According to G0W0 with the Wannier-Mott model (from r2SCAN), orthorhombic inverse perovskite Ca3GeO (No. 62) (remark: with the binding by the Wannier-Mott model) has a calculated G0W0+BSE optical gap of 0.94 eV and a lowest direct excitonic transition energy from G₀W₀ and the Bethe–Salpeter equation of 0.94 eV. In the lab, Ca3GeO (Imma) shows an optical gap of 0.8 eV (from a Tauc plot for a direct gap, at room temperature, by diffuse reflectance, on a pressed powder).